DFT results

In experiments on Ta4AlC3 (P63/mmc), the volume is 12.64 Å³/atom (293 K, diffraction).
Task: estimate the revTPSS result for Ta4AlC3 (P63/mmc).
Answer: V/N 12.6 A^3/atom

Q: What does r²SCAN+rVV10 with HSE06 band edges give for the point defect La_Sr in SrCa2Te3 (Immm) (at the defect's most favorable μ limit) (remark: further charges may be stable)?
A: The formation energy at the VBM for charge state +1 is -1.73 eV.

Q: What does r2SCAN give for a (112)-oriented surface of MnCo3 (P4/mmm)?
A: The γ_surf is 2.62 J m⁻².

Task: estimate the r2SCAN result for CuSb(PO4)2 (P21/m).
Answer: compression modulus 40 GPa

Task: estimate the r2SCAN result for Sc3Au2In3 (P-62m).
Answer: D(E_F) 0.49 per eV per atom

Q: What does r2SCAN give for a PtSn2/ZnO(0001) stack?
A: The γ_int is -0.16 J m⁻².

When ZrO2 (Pca21) is measured, the volume is 11.28 Å³/atom (diffraction).
Task: estimate the r2SCAN result for ZrO2 (Pca21) (remark: doubtful: two programs disagree under PBEsol).
Answer: V/N 11.4 A^3/atom

Task: estimate the r²SCAN+U result for CaLaMnRuO6 (Pc).
Answer: μ_0M_s 0.19 T